pyrochlore Lu2V2O7 [Fd-3m], at 8 GPa by r²SCAN -> net magnetic moment μ 0.18 μ_B/atom [experiment: Lu2V2O7 (Fd-3m): net moment 0.176 μB/atom (at 5 K, by magnetisation measurements, on a polycrystal)]
orthorhombic ordered GaP0.2Sb0.8 [Imm2, #44] by PET-MAD-S 1.6 (machine-learned potential) -> atomic volume 27.0 Å³ per atom